Q: What does r²SCAN give for ScTiGa (P4/nmm)?
A: The scandium 3d occupation number per atom is 1.7, the E_F-referenced center of mass of the occupied Sc 3d partial DOS is -1.17 eV, the titanium 3d occupation number per atom is 2.9, the E_F-referenced center of mass of the occupied Ti 3d partial DOS is -1.07 eV, the gallium 4s occupation number per atom is 1.3 and the E_F-referenced center of mass of the occupied Ga 4s partial DOS is -6.32 eV.

Q: What does r²SCAN give for Pt3In2Sn2 (C2/m)?
A: The density of states at the Fermi level is 0.34 per eV per atom.

Task: estimate the r2SCAN+rVV10 with HSE06 band edges result for a Te-on-Cd antisite in ordered Cd0.5Zn0.5Te (Cm) (2a site at (0.24, 0, 0.74)) (remark: further charges may be stable).
Answer: zero-phonon line for hole capture in charge state -2 1.40 eV, relaxation energy for hole capture in charge state -2 0.29 eV, ⟨ħω⟩ (h⁺ capture, initial q = -2) 12 meV, lower bound on the HR factor for hole capture at charge -2 23.8, classical hole capture barrier (q = -2) 1.07 eV and PL peak position for radiative hole capture by the -2 charge state 1.11 eV

Task: estimate the r²SCAN result for Ti3Si (P4_2/n) (for T = 600 K) (remark: metallic, and in good metals electrons carry most of the heat; the lattice part leaves out scattering by electrons, so may be too high).
Answer: phononic part of the thermal conductivity for heat flow along the crystallographic a axis 3.9 W/mK, κ_L along b 3.9 W/mK and κ_lat (c axis) 5.1 W/mK

Task: estimate the r2SCAN shifted to the HSE06 gap result for marcasite-type RuSb2 (Pnnm).
Answer: long-wavelength refractive index 4.40, ε_∞ 19.4, n(589 nm) 4.92, double refraction at long wavelengths 0.773, double refraction for 589 nm light 0.731 and energy at which direct absorption first reaches 1 per micrometre 1.07 eV

Task: estimate the r2SCAN+rVV10 with HSE06 band edges result for a substitutional Sn impurity at the In site in InAsS3 (Cmc2_1) (growth conditions most conducive to defect formation).
Answer: midgap formation energy 0.30 eV

Task: estimate the r2SCAN+U result for Ca3Fe2Ge3O12 (Ia-3d).
Answer: principal component of the electric field gradient at the calcium site -2.30 ×10²¹ V/m², asymmetry parameter of the electric field gradient at Ca 0.04, magnitude of the Ca quadrupole coupling constant 2.27 MHz, highest-frequency Ca NQR line 0.487 MHz, principal component of the electric field gradient at the iron site 1.59 ×10²¹ V/m² and asymmetry parameter of the electric field gradient at Fe 0.00

Task: estimate the r2SCAN+rVV10 with HSE06 band edges result for I-42d AgGaTe2(110) on P-4m2 InGaSb2(112) [zincblende (110)], fit 2 (remark: not checked against measurements).
Answer: band offset VBM(AgGaTe2) − VBM(InGaSb2) -0.54 eV and band offset CBM(AgGaTe2) − CBM(InGaSb2) 0.41 eV

Task: estimate the r²SCAN result for CaCu5-type YNi5.
Answer: V/N 13 Å³/atom
Experimentally, it has a volume of 13.58 Å³/atom (diffraction).

Task: estimate the r2SCAN+rVV10 result for Fm-3m BaF2(110) on P4/mmm TiAl(001) (remark: this method missed its lab check).
Answer: out-of-plane optical permittivity ε_∞,⊥ of the film 2.34

Task: estimate the r²SCAN result for Sc4Cr2Ga3C3 (C2/c).
Answer: formation energy from the elements -0.5 eV atom⁻¹

Task: estimate the r²SCAN result for Nb11Ru (Immm).
Answer: elastic stiffness C44 27.9 GPa, elastic stiffness C55 65.4 GPa and elastic stiffness C66 20.9 GPa

Q: What does r²SCAN give for Rb2KAgF6 (I4/m)?
A: The theoretical E_gap is 1.5 eV.

Task: estimate the r²SCAN result for Y5W2C7 (Cmmm).
Answer: absorption cross section per particle volume (C_abs/V) for a small sphere immersed in water, 400 to 700 nm 13 μm²/μm³ and absorption cross section per particle volume (C_abs/V) for a small sphere immersed in water, 700 to 1350 nm 6.2 μm²/μm³

Task: estimate the HSEsol result for a neutral Co vacancy (site 2 of 6) in Nb3MoCo8 (Cm) (36-atom cell).
Answer: density of states N(E) averaged over approximately E_F ± 0.4 eV 0.777 states/eV per atom

Task: estimate the r2SCAN+rVV10 shifted to the HSE06 gap result for CsHgSbTe3 (Cmc2_1).
Answer: long-wavelength refractive index 3.54, ε_∞ 12.5, n(589 nm) 4.19, double refraction at long wavelengths 0.884, double refraction for 589 nm light 1.080 and energy at which direct absorption first reaches 1 per micrometre 1.04 eV

Task: estimate the r²SCAN result for Ba2Cu12Zn5 (R-3m).
Answer: distance between nearest zinc atoms 2.49 Å, NN Cu–Zn separation 2.50 Å and NN Ba–Cu separation 3.21 Å

Task: estimate the r2SCAN with HSE06 band edges result for interstitial H in LaAg3P2S8 (C2/c).
Answer: ZPL position for electron capture by a center of charge 0 1.60 eV, Franck-Condon shift d_FC for capture of an electron by a center of charge 0 1.28 eV, mean energy of the phonons coupled to electron capture by a center of charge 0 19 meV, lower-bound Huang-Rhys factor for capture of an electron by the defect with charge 0 68.3 and classical activation energy for non-radiative electron capture by a centre of charge 0 0.02 eV

Task: estimate the r²SCAN result for Sb-121 Moessbauer spectrometry of Pd2RhSb (F-43m).
Answer: δ(Sb) relative to InSb 2.26 mm/s and quadrupolar coupling constant at the Sb nucleus 0.00 mm/s

Q: What does HSE give for CeCmPo6 (Amm2)?
A: The theoretical E_gap is 0.0 eV.

Q: What does HISS give for a neutral C vacancy in Zr3C2 (R-3m) (35-atom cell)?
A: The density of states N(E) averaged over approximately E_F ± 0.4 eV is 0.427 states/eV per atom.

Task: estimate the r²SCAN result for ordered VMnFeGe0.5Si0.5 (P-4m2).
Answer: density of states at the Fermi level 0.062 per eV per atom

Task: estimate the TASK result for Sn substituting for Sb in Al3BP3Sb (Amm2) (1 in 4).
Answer: theoretical maximum bandgap in the neighbourhood of the Fermi energy 0.921 eV and theoretical highest occupied to lowest unoccupied eigenvalue gap 0.000 eV

Q: What does r2SCAN+rVV10 give for KNa2PS4 (I-42m)?
A: The electron DOS mass m_de is 0.69 m₀, the CB effective density of states at 300 K is 1.4e+19 cm⁻³, the spacing of the two lowest CBs is 1.72 eV, the hole eff. mass is 2.0 m₀, the density of states effective mass of holes is 3.9 m₀ and the effective density of states for holes at T = 300 K is 1.9e+20 cm⁻³.

Q: What does LDA give for ordered NbAs0.125P0.875 (Cmm2) (6 GPa)?
A: The theoretical E_gap is 0.0 eV.

Task: estimate the r2SCAN+U result for 12R-Cs2NaCrF6.
Answer: ∂E_g/∂p 47.7 meV/GPa, theoretical volume deformation potential of the band gap a_V -1.88 eV, theoretical change in the smallest direct energy gap per unit volumetric strain -1.91 eV, logarithmic derivative of the magnetic moment with respect to volume 0.02 and incompressibility K 39.5 GPa

Task: estimate the r2SCAN + spin-orbit coupling result for conduction-band electrons in lanarkite-type Pb2O(SeO4).
Answer: Seebeck coefficient S at T = 300 K and doping concentration 1e+18 cm⁻³ -488 μV K⁻¹, Seebeck coefficient S at T = 300 K and doping concentration 1e+19 cm⁻³ -291 μV K⁻¹, Seebeck coefficient S at T = 300 K and doping concentration 1e+20 cm⁻³ -114 μV K⁻¹ and Seebeck coefficient S at T = 300 K and doping concentration 1e+21 cm⁻³ -28 μV K⁻¹

Task: estimate the DD-RSH-CAM result for a substitutional Cl impurity at the S site in MgMo3S4 (P-1) (2i Wyckoff site with reduced coordinates (0.21, 0.67, 0.2)).
Answer: charge-state transition level (1+/1-) referenced to the VBM 1.62 eV and charge-state transition level (1+/1-) under the CBM 0.26 eV

Q: What does a learned potential, on a structure that the potential relaxed and DFT didn't give for Co2Cu19Si2 (P4/mmm)?
A: The equilibrium volume V_0 from ML force field relaxation only (no DFT relaxation) is 11.69 Å³/atom, the MLFF formation energy E_form of the MLFF-optimised structure without DFT re-optimisation is -0.037 eV atom⁻¹ and the ML-potential decomposition energy (negative if stable, structure relaxed by the potential and not by DFT) is 60 meV per atom.

Task: estimate the optB86b-vdW result for LaTeCl (Pnma).
Answer: total magnetic moment per atom 0.0 μB per atom

Task: estimate the HSE result for Ca3Te2Se (P-3m1).
Answer: theoretical min. direct gap 3.35 eV, theoretical band-gap energy (incl. SOC) 1.98 eV and theoretical minimum direct band gap with spin-orbit coupling 3.11 eV

Task: estimate the HSE result for agmantinite (Ag2MnSnS4).
Answer: V/N 24 Å³/atom